Calculated properties

* WCr8 in I4/mmm: r2SCAN meta-GGA volume per atom 13.2 Å³ per atom
* ordered Rb₃.₅Na₀.₅ZnO₃ in P-1, no. 2: HSE06 hybrid DFT computed electronic band gap 3.07 eV
* strontianite (SrCO₃): r2SCAN+D4 shear modulus of a randomly oriented polycrystal 33.8 GPa, E_iso 86.7 GPa, isotropic transverse contraction ratio 0.284, elastic constant C11 78.5 GPa, elastic constant C12 35.6 GPa, elastic constant C13 47.0 GPa; vs measured: shear modulus 31 GPa (Brillouin scattering)
* GaAl3P4 in P-43m: r2SCAN meta-GGA longitudinal piezoelectric e constant maximised over direction 0.04 C/m2, maximum longitudinal piezoelectric coefficient d33* 0.3 pC/N, max. shear d coefficient 0.5 pC/N, hydrostatic piezoelectric strain coefficient (magnitude) 0.0 pC/N, longitudinal g_max 3.0 mV m/N, largest squared thickness coupling factor 0.0 %
* Li4UO5 in I4/m, interstitial O: r2SCAN with HSE06 band edges no. of unpaired e⁻ (charge +2) 0.00, no. of unpaired e⁻ (charge +1) 1, no. of unpaired e⁻ (charge 0) 0.00, no. of unpaired e⁻ (charge -2) 0.00
* Al₆CuNi₃ in P3m1, no. 156: SevenNet-0 (machine-learned potential) volume per atom 14.1 Å³ per atom
* ordered Cd₀.₈Zn₀.₂Se in R3m, no. 160, Fe(Zn) center, Δμ at the growth limit of lowest defect ΔHf: r2SCAN+rVV10 with HSE06 band edges ΔHf (EF = E_VBM + Eg/2) 0.28 eV
* SnSr₂Ge₂ in Cmmm, no. 65: r2SCAN meta-GGA principal EFG component Vzz at the Ge site -8.91 ×10²¹ V/m², EFG asymmetry parameter η at the Ge site 0.28, magnitude of e²qQ/h at the Ge site 42.2 MHz, highest Ge NQR frequency 6.99 MHz
* CdTa₄C₂As in P-6m2, no. 187: DFT (PBEsol) DOS near EF (about ±0.2 eV) 0.344 states/eV per atom
* CdCu₂SiSe₂S₂ in C2, no. 5: r2SCAN meta-GGA lattice contribution to the thermal conductivity along a at 300 K (Boltzmann transport, r2SCAN functional) 3.05 W m-1 K-1, lattice thermal conductivity along the b axis at 300 K (BTE, r2SCAN) 3.39 W m-1 K-1, lattice thermal conductivity along the c axis at 300 K (BTE, r2SCAN) 3.54 W m-1 K-1, Λ50 at 300 K (phonon BTE, r2SCAN) 122.7 nm, isotope-pure κph at T = 300 K, averaged over directions (BTE, r2SCAN) 3.32 W m-1 K-1, four-phonon scattering rate of heat-carrying phonons normalized to their total rate at 300 K (Boltzmann equation, r2SCAN functional) 15.0 %
* CoCuF₄ in I4/mcm, no. 140: r2SCAN+U (remark: elastically unstable) single-crystal elastic constant C11 119 GPa, single-crystal elastic constant C12 146 GPa, single-crystal elastic constant C13 71.0 GPa, single-crystal elastic constant C33 255 GPa, single-crystal elastic constant C44 35.0 GPa, single-crystal elastic constant C66 48.7 GPa
* Au4In in P21/c: r2SCAN meta-GGA orbital-resolved DOS at EF for Au 5d (eV⁻¹ per Au atom) 0.076, orbital-resolved DOS at EF for In 5s (eV⁻¹ per In atom) 0.097, orbital-resolved DOS at EF for In 5p (eV⁻¹ per In atom) 0.42
* half-Heusler CoTiSb, O(Sb) center, Δμ at the growth limit of lowest defect ΔHf: r2SCAN with HSE06 band edges ΔHf (EF = E_VBM + Eg/2) 6.01 eV
* HfNbMo2N4 in P2/m: PET-MAD-S 1.6 (machine-learned potential) frequency of the lowest Γ-point optical mode (negative values denote imaginary frequencies) -185.8 cm⁻¹
* TiCrGe in P-62m, double counting: fixed, bands: r2scan, kelvin: 600: r2SCAN+DMFT at 600 K with a fixed double counting, paramagnetic DMFT gap in the paramagnetic phase 0.0 eV, maximum persistent local moment μ_loc (one Cartesian component, paramagnetic DMFT) 1.28 μB, largest single-axis instantaneous local moment from dynamical mean-field theory 2.36 μB
* In₁₀MgSe₁₀S₆ in P2/m, no. 10: HSE06 hybrid DFT computed electronic band gap 0.70 eV
* AgHI₂ in Pccm, no. 49: r2SCAN with spin–orbit coupling hole-band spin splitting 0.00 meV, valence-band spin-splitting coefficient α 0.00 eV Å, conduction-band spin splitting 0.00 meV, spin-splitting coefficient αCB 0.00 eV Å
* Ta₂AlO₆ in P4₂/mnm, no. 136: r2SCAN meta-GGA cohesive energy including spin-orbit coupling 7.03 eV atom⁻¹
* VCu₂O₅ in P2₁/c, no. 14: r2SCAN+U+rVV10 shear modulus 32 GPa, Young's modulus 81 GPa
* wurtzite ZnO in P63mc, Al on Zn's site next to a vacancy of O: r2SCAN meta-GGA binding energy of the complex (positive means attraction) for Al(Zn)⁺ + V(O)²⁺ ⇌ (Al(Zn)-V(O))³⁺ -1.10 eV, binding energy of the complex (positive means attraction) for Al(Zn)⁺ + V(O)⁰ ⇌ (Al(Zn)-V(O))⁺ -1.04 eV
* SnPt₅P(0 0 1) slab in P4/mmm, no. 123, terminated by a half-occupied layer of P over 2 Pt: r2SCAN meta-GGA perpendicular relaxation of the outermost phosphorus atoms away from the slab's central plane -0.31 Å
* InO₂H in Pnnm, no. 58: r2SCAN meta-GGA magnitude of e²qQ/h at the O site 0.828 MHz, highest O NQR frequency 0.247 MHz, principal EFG component Vzz at the H site 0.23 ×10²¹ V/m², EFG asymmetry parameter η at the H site 0.57, magnitude of e²qQ/h at the H site 0.016 MHz, highest H NQR frequency 0.014 MHz
* Li6USe6 in R-3m: r2SCAN+rVV10 nearest-neighbour Li–Se distance 2.55 Å, nearest-neighbour U–Se distance 2.69 Å
* AgY₃O₆ in P-1, no. 2: r2SCAN meta-GGA Ag 4d orbital occupancy per atom 9.1, occupied Ag 4d band center relative to the valence band maximum -4.12 eV, Y 4d orbital occupancy per atom 1.2, occupied Y 4d band center relative to the valence band maximum -2.21 eV, O 2p orbital occupancy per atom 4.9, occupied O 2p band center relative to the valence band maximum -1.68 eV